Calculated properties

| Formula | Space group | System | measured | Functional | Remark | Result |
|---|---|---|---|---|---|---|
| C1 Hf1 N1 Ti1 | R3m | - | - | SCAN | - | average volume per atom 10.9 Å³/atom |
| AgNi2Au2Sn | Imm2 | - | - | GGA-PBEsol | - | heat of formation 0.06 eV per atom |
| In1 Zn1 | I41/amd | - | - | r2SCAN+D3(BJ)-ATM | - | computed bandgap 0.00 eV |
| Mg2Ge2PBi3 | C2 | +6.75% shear strain between [001] and [010] | - | r2SCAN+rVV10 | - | computed minimum direct energy gap 0.173 eV |
| Ca5 S4 Se1 | C2/m | interstitial Se (Se_i), at the chemical potential limit most favorable to the defect | - | r2SCAN with HSE06 band edges | - | formation energy (charge +2, Fermi level at VBM) 1.82 eV; formation energy (charge +1, Fermi level at VBM) 2.20 eV; formation energy (charge -1, Fermi level at VBM) 6.12 eV |
| F5 Pu1 Sr1 | C2/c | - | - | r²SCAN | - | separation of the two highest valence bands in the VBM spin channel 0.40 eV |
| C2 N2 S2 Sr1 | C2/c | - | - | GW (G0W0@r2SCAN) | - | computed bandgap 6.59 eV |
| S2 Tl1 Y1 | R-3m | - | - | r2SCAN+rVV10 | - | average volume per atom 25.8 Å³/atom |
| delta-NbNi3 | - | - | formation enthalpy -130 kJ/mol (by calorimetry) | r²SCAN | - | heat of formation -0.28 eV per atom |
| AuI (001)/BaSnO3 (110), fit 3 | - | - | - | r2SCAN+rVV10 | - | interface separation energy 0.302 J/m²; shortest distance across the interface 2.87 Å; interface dipole Δ -0.190 eV |
| Mn3 O4 | Pbcm | - | Mn3 O4 (hausmannite, I41/amd): density 4.856 g/cm³ | r2SCAN+U | - | E_hull 42 meV/atom; volumetric mass density 5.32 g/cc |
| As2 Ba4 O1 | Cmce | - | - | HSE | - | computed Eg^dir 1.38 eV; computed band gap in the presence of spin-orbit coupling 1.32 eV |
| ZnIn3Ga3Ge2 | P-62m | - | - | r²SCAN | - | interband imaginary permittivity ε″ at 3 eV 10; interband imaginary permittivity ε″ at 5 eV 2.1 |
| Au1 Rb1 Se1 Te2 | C2/c | - | - | GGA-PBEsol | - | heat of formation -0.38 eV per atom |
| Hg2NpO4 | P-1 | - | - | r2SCAN+rVV10 | - | number of 5d electrons per mercury atom in filled states 9.9; band center ε_5d − E_VBM of occupied Hg states -5.91 eV; number of 6d electrons per neptunium atom in filled states 1.6; band center ε_6d − E_VBM of occupied Np states -4.08 eV; number of 5f electrons per neptunium atom in filled states 3.6; band center ε_5f − E_VBM of occupied Np states -1.91 eV |
| Nb5 O8 Sr1 | P4/m | - | - | r²SCAN | may be too low, without LO-TO splitting | max. phonon frequency 675 1/cm |